Simulation summary

compound	space group	system	theory	remark	result	experiment
WRu3	P4/mmm, no. 123	-	HSE06 hybrid DFT	-	lowest optical phonon at the zone centre (negative if imaginary) 86.23 cm⁻¹	-
PbHg4S4Se	R3m	on the lattice of CdHg4S4Se	DFT (PBEsol)	-	lowest optical phonon at the zone centre (negative if imaginary) -25.38 cm⁻¹	-
Mo2RuNi	Pmmm, no. 47	-	DFT (PBEsol)	-	lowest optical phonon at the zone centre (negative if imaginary) 107.1 cm⁻¹; electron-phonon coupling constant λ 0.649; electrons' mean free path at 300 K 5.095 nm	-
BaPt3	R-3m	-3% uniaxial strain along [11-20]	r2SCAN meta-GGA	-	lowest optical phonon at the zone centre (negative if imaginary) 31.72 cm⁻¹	-
wurtzite ZnO	P63mc	-1% uniaxial strain along [11-20]	DFT (PBEsol)	-	lowest optical phonon at the zone centre (negative if imaginary) 87.00 cm⁻¹; mean lattice thermal conductivity at 300 K 46.24 W/(m K); lattice thermal conductivity across the c axis at 300 K 44.20 W/(m K); lattice thermal conductivity along the c axis at 300 K 50.32 W/(m K); mean lattice thermal conductivity at 300 K with a single isotope of each element 51.25 W/(m K)	unstrained ZnO (P63mc): thermal conductivity = 55 W/(m K) (along c, 295 K, time-domain thermoreflectance); unstrained ZnO (wurtzite, P63mc): thermal conductivity = 0.54 W/(cm K) (approximate value), thermal conductivity = 60 W/(m K) (in the basal plane)
SnO	Pca21, no. 29	-	r2SCAN+rVV10	-	lowest optical phonon at the zone centre (negative if imaginary) 80.56 cm⁻¹	-
TiSnPtS6	P3m1	-	rVV10	doubtful: the cells may differ in a second way, such as a distortion that only some of them made, so their differences needn't come from the stated change	lowest optical phonon at the zone centre (negative if imaginary) -33.88 cm⁻¹	-
YB	Cmcm, no. 63	-	HSE06 hybrid DFT	-	lowest optical phonon at the zone centre (negative if imaginary) 135.1 cm⁻¹	-
Cs2BaTe2	Ibam	-	PET-OMAD-S+D3(BJ) (machine-learned potential)	-	lowest optical phonon at the zone centre (negative if imaginary) 18.88 cm⁻¹	-
GeSi4C4Sn	I-4	-	DFT (PBEsol)	-	lowest optical phonon at the zone centre (negative if imaginary) 170.8 cm⁻¹	-
Cs3TaS2Se2	Fmm2, no. 42	under biaxial strain of -2% in the (001) plane	r2SCAN meta-GGA	-	lowest optical phonon at the zone centre (negative if imaginary) 32.76 cm⁻¹	-
Pb3Sn3S2Se4	P-3m1, no. 164	-	PET-OMAD-S (machine-learned potential)	-	lowest optical phonon at the zone centre (negative if imaginary) 28.61 cm⁻¹	-
In2TeS4	C2/m, no. 12	-	rev-vdW-DF2	-	lowest optical phonon at the zone centre (negative if imaginary) 42.09 cm⁻¹	-
MgCdZn2Se2S2	C2, no. 5	under biaxial strain of -2.25% in the (001) plane	DFT (PBEsol)	-	lowest optical phonon at the zone centre (negative if imaginary) 61.39 cm⁻¹	-
Ba2GaSn2	Cmc21, no. 36	-	PET-MAD-S 1.6 (machine-learned potential)	-	lowest optical phonon at the zone centre (negative if imaginary) 36.51 cm⁻¹	-
YSc4Mn5	P4/mmm	-	PET-OMat-S (machine-learned potential)	-	lowest optical phonon at the zone centre (negative if imaginary) 55.70 cm⁻¹	-